DFT results

* intermetallic BaInBi₄ (F-43m): r2SCAN+rVV10 states at Fermi level with spin-orbit coupling 0.41 per eV per atom
* RaAlInTe4 (I222), -1.2% uniaxial strain along [100]: GGA-PBEsol volume 36.3 Å³/atom
* chalcopyrite MgSiP₂: GGA-PBE volume 21.2 Å³/atom; vs experimental value: volume = 20.65 Å³/atom (diffraction)
* glassy TeO₂–WO₃ (80 mol% TeO₂, 20 mol% WO₃): r2SCAN+rVV10 (remark: a learned potential made the glass; this method failed its lab check; its conductivities tend to be low) Allen-Feldman thermal conductivity (600 K) 0.583 W/(m K)